Computed values

Calculations on the barium vanadium sulfide BaV6S8 (space group R-3) with DFT (r2SCAN) yield an average volume per atom of 19 A^3/atom.

With DFT (r2SCAN), we obtain for rutile iron dioxide an average volume per atom of 10 A^3/atom. As measured, FeO2 (P1) has a volume of 14.21 Å³/atom (diffraction).

Calculations on the lutetium gallium silicide Lu2GaSi (space group Amm2) with DFT (r2SCAN) yield an average volume per atom of 21 A^3/atom.

Calculations on the tin molybdenum selenide Sn31MoSe32 (space group Cm) with r2SCAN+rVV10 yield an average volume per atom of 27 A^3/atom.

Calculations on ZnWO4 (zinc tungsten oxide) (space group P2/c) with r2SCAN+SOC yield an average volume per atom of 11 A^3/atom. In experiments on ZnWO4 (P2/c), the volume is 11.07 Å³/atom (293 K, diffraction).

Calculations on SbS24I3 (space group R3m) with r2SCAN+rVV10 yield an average volume per atom of 28 A^3/atom. When SbS24I3 (R3m) is measured, the volume is 28.12 Å³/atom (diffraction).

With DFT (r2SCAN), we obtain for the gadolinium iron nitride Gd2Fe17N3 (space group R-3m) an average volume per atom of 13 A^3/atom.

Calculations on Zr3TiCo8 intermetallic (space group R3m) with DFT (r2SCAN) yield an average volume per atom of 14 A^3/atom.

With r2SCAN+rVV10, we obtain for Br3Cl (space group P-1) an average volume per atom of 32 A^3/atom.

Calculations on the calcium tin oxide Ca2Sn3O8 (space group C2/m) (at 15 GPa) with DFT (r2SCAN) yield an average volume per atom of 13 A^3/atom.

With DFT (r2SCAN), we obtain for monoclinic KGdW an average volume per atom of 13 A^3/atom.

Calculations on Li2RhF6 (lithium hexafluororhodate(IV)) (space group P42/mnm) with DFT (r2SCAN) yield an average volume per atom of 11 A^3/atom. Measurements on it find a volume of 10.83 Å³/atom (diffraction).

Calculations on Y3ZnGa12 intermetallic (space group P4/mmm) with DFT (r2SCAN) yield an average volume per atom of 19 A^3/atom.

With MACE-MPA-0 (machine-learned potential), we obtain for the sodium scandium iron oxide Na2ScFeO4 (space group P2/m) an average volume per atom of 12 A^3/atom.

Calculations on the lanthanum ruthenium carbide LaRu2C2 (space group Fddd) with DFT (r2SCAN) yield an average volume per atom of 14 A^3/atom.

Calculations on CaPt2Au4 (space group I4/mmm) with DFT (r2SCAN) yield an average volume per atom of 19 A^3/atom.

With DFT (r2SCAN), we obtain for the chromium manganese phosphide CrMnP2 (space group Pmn21) an average volume per atom of 14 A^3/atom.

With PET-OMat-S (machine-learned potential), we obtain for the iridium cobalt germanide IrCoGe2 (space group P4/mmm) an average volume per atom of 14 A^3/atom.

With DFT (r2SCAN), we obtain for the yttrium copper selenide Y6CuSe5 (space group C2/m) an average volume per atom of 24 A^3/atom.

Calculations on Mn3GeC (space group Pm-3m) with DFT (r2SCAN) yield an average volume per atom of 13 A^3/atom. In the lab, Mn3GeC (I4/mcm) shows a volume of 11.68 Å³/atom (diffraction).

With r2SCAN+rVV10, we obtain for the scandium aluminum phosphide ScAlP (space group Pnma) an average volume per atom of 17 A^3/atom.

With DFT (r2SCAN), we obtain for the potassium lead fluoride KPb2F5 (space group Cmcm) an average volume per atom of 23 A^3/atom.

Calculations on Be4Ba3Si4B4O21 (space group Pc) with DFT (r2SCAN) yield an average volume per atom of 10 A^3/atom.

Calculations on PdSCl4 (space group C2/c) with r2SCAN+rVV10 yield an average volume per atom of 38 A^3/atom.

With DFT (r2SCAN), we obtain for the titanium phosphide Ti2P (space group P-62m) an average volume per atom of 15 A^3/atom.

Calculations on Ta6FeAs2 (space group P-62m) with DFT (r2SCAN) yield an average volume per atom of 16 A^3/atom.

With MACE-MPA-0 (machine-learned potential), we obtain for Al2TiN3 (space group Cmmm) an average volume per atom of 9 A^3/atom.

Calculations on GaAlAsSb (space group P3m1) with mBEEF yield an average volume per atom of 26 A^3/atom.

Calculations on SnAg2SeTe2 (space group Cmc21) with PET-MAD-S 1.6 (machine-learned potential) yield an average volume per atom of 32 A^3/atom.

Calculations on PbHg3S3Te (space group Pmn21) with DFT (LDA) yield an average volume per atom of 26 A^3/atom.

With r2SCAN+rVV10, we obtain for Cu4TiAs2P2 (space group P3m1) an average volume per atom of 15 A^3/atom.

With MACE-MPA-0 (machine-learned potential), we obtain for zircon scandium orthovanadate (+3% biaxial strain in the (110) plane) an average volume per atom of 13 A^3/atom. Experimentally, unstrained ScVO4 (I41/amd) has a volume of 11.79 Å³/atom (296 K, diffraction).